HfTaNbIr (No. 216) by SevenNet-l3i5 (machine-learned potential) => bulk elastic modulus 211 GPa
CaY2ScAl3HfO12 (Ibca) by an estimate of Ce³⁺'s light (PBEsol ΔSCF and a learned potential's force constants) => Ce(III) luminescence Stokes shift (est.) 0.21 eV, predicted full width at half maximum of each of the two Ce³⁺ emission sub-bands at 300 K 196 meV
Sc2MnNiAu8 (No. 139) by DFT-HSE06 => density of electronic states g(E) within roughly 0.4 eV on either side of the Fermi level 0.341 states/eV per atom, spin polarisation of the electronic states near the Fermi level -11.90 %, highest spin moment of any atom 4.481 μ_B
ZrHf2Se4Te2 (No. 156) by HSE06+D3(BJ) => calculated bandgap energy 0.00 eV
Y4Pd2In5 (No. 10) by DFT-r2SCAN => plasma frequency ωp 3.79 eV, RMS Fermi velocity 4.91 ×10⁵ m/s, ρ·λ 18.6 ×10⁻¹⁶ Ω m², smallest intraband plasma frequency 2.95 eV, maximum plasma energy ħω_p 4.88 eV, ρ0λ along the best axis 11.6 ×10⁻¹⁶ Ω m²
Ca2TbUO6 (No. 146) by r2SCAN+U shifted to the HSE06 gap (remark: 4f levels left out) => absorption threshold for vertical transitions at α = 1 μm⁻¹ 4.28 eV, calculated absorption onset relative to the band gap 0.23 eV, absorption threshold for vertical transitions at α = 10 μm⁻¹ 5.69 eV, α_dir(589 nm) 0.00 per μm, ideal solar conversion efficiency of a 0.5 micron thick PV cell without phonon-assisted absorption 0.0 %
Sb2Se3(100) grown on LaCuO2(01-12) by r2SCAN+rVV10 with HSE06 band edges => ΔEv (film relative to the substrate) 0.17 eV, ΔEc (film relative to the substrate) -2.31 eV
Cs4NiAs2 (R-3m) by r2SCAN+rVV10 shifted to the HSE06 gap => calculated absorption onset relative to the band gap 0.12 eV, absorption threshold for vertical transitions at α = 10 μm⁻¹ 1.99 eV, ideal solar conversion efficiency of a 0.5 micron thick PV cell without phonon-assisted absorption 24.7 %
C2/m Sc2Si2O7(010) on Fm-3m PbTe(100) by r2SCAN+rVV10 => interfacial work of separation 0.673 J/m^2, minimum interfacial distance 2.45 Å, interface dipole Δ -0.886 eV
wurtzite CdO (No. 186), +4.5% (10-10) biaxial strain by vdW-DF3-opt2 => lowest Γ-point phonon frequency excluding acoustic modes (imaginary reported as negative) 48.43 1/cm
Y2Bi4O8Te (No. 123), temperature: 900, bands: hse06, carriers: electrons, doping: 19 by phonons at Γ and the response to a field (r2SCAN) => zero-frequency dielectric constant ε(0) given to AMSET 29.2, effective polar phonon energy 36 meV
Fr2K2OBr2 (I4/mmm), on the lattice of Fr2K2OI2 by PBE0-1/3 => calculated bandgap energy 3.46 eV
Mg2InSbN4 (1 1 4) surface (No. 121) by DFT-r2SCAN (remark: may be polar) => surface energy γ 1.88 J/m^2
Ba4Cu (No. 64) by r2SCAN+rVV10 => shear modulus G 6.5 GPa, Young's modulus 16.2 GPa, ν 0.25, crystallographic density Dx 3.79 g/cc, bulk modulus (K) 10.8 GPa, universal anisotropy index (5G_V/GR + KV/KR − 6) 0.13
Ga2SnBi2 (1 0 3) surface (No. 139) by r2SCAN+rVV10 (remark: perhaps lowered by a distortion) => surface energy γ 0.45 J/m^2
Th2C2As (No. 12) by DFT-r2SCAN => crystallographic density Dx 9.28 g/cc, energy relative to competing phases 9 meV atom⁻¹, cohesive energy Ec 6.91 eV/atom, total density of states (TDOS) at EF 0.31 per eV per atom
HfTi2Hg3 (No. 123) by PET-OMat-S (machine-learned potential) => lowest Γ-point phonon frequency excluding acoustic modes (imaginary reported as negative) 58.39 1/cm
BaCaSi (No. 62) by DFT-r2SCAN => largest ωLO among the polar modes 254 1/cm
Cd2Zn4SeTe5 (P3m1) by DFT (LDA) (remark: doubtful: the gap is so narrow that the bands may be inverted) => electron effective mass 0.06 m₀
Zn5Ga (No. 189) by DFT-r2SCAN => Vzz(Ga) 9.38 ×10²¹ V/m², ηQ(Ga) 0.00, modulus of the gallium nuclear quadrupole coupling e²Qq/h 38.8 MHz, highest Ga NQR frequency 19.4 MHz
CdTiSeO6 (No. 149) by DFT-HSE06 => calculated bandgap energy 3.30 eV
Au5Zn2Ga2 (No. 12) by DFT-r2SCAN => E_form -0.18 eV/atom
ZrTi2SnS8 (No. 12) by DFT (LDA) => E_form -1.26 eV/atom
CsCa2SmCu8Si6As2 (No. 123) by DFT-r2SCAN => average volume per atom 18.0 A^3/atom
La2Ag2Ga3 (No. 12) by DFT-r2SCAN => width of the energy range where the principal components of Re ε differ in sign 0.00 eV, average interband ε₂ between 800 and 2500 nm 39
Mg7Li (No. 187) by vdW-DF2 => calculated bandgap energy 0.00 eV
beta-Ga2O3 (C2/m), In on Ga's site next to Zn on Ga's site by DFT-HSE06 (remark: shallow levels aren't counted) => highest stable q 1 e, lowest charge at which the defect is stable -1 e
ZrNiIrAl (No. 216) by DFT-r2SCAN => energy offset ΔE to the next same-spin valence band 0.00 eV
ordered ZnGa1.75Al0.25 (No. 164) by DFT-r2SCAN => plasma frequency ωp 9.28 eV, RMS Fermi velocity 13.5 ×10⁵ m/s, ρ·λ 8.06 ×10⁻¹⁶ Ω m², smallest intraband plasma frequency 6.53 eV, maximum plasma energy ħω_p 10.39 eV, ρ0λ along the best axis 6.58 ×10⁻¹⁶ Ω m²
Fe4Co8AlSi3 (No. 166) by DFT-r2SCAN => m(Al) -0.06 μ_B
Hf2ZrS4Se2 (No. 5), freestanding sheet, N = 3 layers by HSEsol => calculated bandgap energy 1.55 eV
In5PBi2Sb2 (No. 160), at the lattice parameters of Ga5PBi2Sb2 by DFT-PBEsol => lowest Γ-point phonon frequency excluding acoustic modes (imaginary reported as negative) -25.82 1/cm